Computed values

compound & space group & method & result & lab value \\
\hline
SrCu$_2$(SeO$_3$)$_2$Cl$_2$ & P2$_1$ & r²SCAN+U & Curie temperature 9.8 K; mean-field transition temperature T$_{MF}$ 25 K; θ$_{CW}$ -28 K; spin wave (SW) bandwidth W$_{SW}$ 14 meV & - \\
NaCrSi$_2$O$_6$ & C2/c & r²SCAN+U & Curie temperature 6.7 K; mean-field transition temperature T$_{MF}$ 13 K; θ$_{CW}$ 13 K; spin wave (SW) bandwidth W$_{SW}$ 4.3 meV; magnon stiffness 4.8 meV Å²; A$_{exch}$ 0.06 pJ/m & Curie-Weiss temperature -0.25 K (from the magnetic susceptibility, on a polycrystal) \\
YNi$_4$Au & F$\bar{4}$3m & r2SCAN & Curie temperature 139 K; mean-field transition temperature T$_{MF}$ 228 K; θ$_{CW}$ 228 K; spin wave (SW) bandwidth W$_{SW}$ 529 meV & - \\
FrCrBr$_3$ & C2/m & r²SCAN+U+rVV10 & Curie temperature 24 K; mean-field transition temperature T$_{MF}$ 113 K; θ$_{CW}$ -113 K; spin wave (SW) bandwidth W$_{SW}$ 15 meV & - \\
Ti$_3$PoCl$_7$ & P3m1 & r²SCAN+U+rVV10 & Curie temperature 17 K; mean-field transition temperature T$_{MF}$ 39 K; θ$_{CW}$ 39 K; spin wave (SW) bandwidth W$_{SW}$ 32 meV; magnon stiffness 29 meV Å²; A$_{exch}$ 0.12 pJ/m & - \\
HgMnTeO$_6$ & P312 & r²SCAN+U & Curie temperature 7.5 K; mean-field transition temperature T$_{MF}$ 10 K; θ$_{CW}$ 10 K; spin wave (SW) bandwidth W$_{SW}$ 2.9 meV; magnon stiffness 7.3 meV Å²; A$_{exch}$ 0.08 pJ/m & - \\
Y12Co6Al & Im-3 & r2SCAN & Curie temperature 233 K; mean-field transition temperature T$_{MF}$ 412 K; θ$_{CW}$ 412 K & - \\
Na$_{14}$Fe$_2$O$_9$ & P$\bar{1}$ & r²SCAN+U & Curie temperature 2.9 K; mean-field transition temperature T$_{MF}$ 3.9 K; θ$_{CW}$ 3.9 K; spin wave (SW) bandwidth W$_{SW}$ 0.80 meV; magnon stiffness 2.9 meV Å²; A$_{exch}$ 0.03 pJ/m & - \\
MgPtSbO$_6$ & P$\bar{3}$1c & r2SCAN & Curie temperature 141 K; mean-field transition temperature T$_{MF}$ 195 K; θ$_{CW}$ 195 K; spin wave (SW) bandwidth W$_{SW}$ 148 meV & - \\
Sr2ZnPtO6 & I4/m & r2SCAN & Curie temperature 177 K; mean-field transition temperature T$_{MF}$ 235 K; θ$_{CW}$ 235 K; spin wave (SW) bandwidth W$_{SW}$ 108 meV & - \\
Hf$_2$V$_3$Cr & R$\bar{3}$m & r2SCAN & Curie temperature 579 K; mean-field transition temperature T$_{MF}$ 999 K; θ$_{CW}$ -1330 K; spin wave (SW) bandwidth W$_{SW}$ 510 meV & - \\
Hf2Co3Ir & R-3m & r2SCAN & Curie temperature 808 K; mean-field transition temperature T$_{MF}$ 1230 K; θ$_{CW}$ 1230 K; spin wave (SW) bandwidth W$_{SW}$ 725 meV & - \\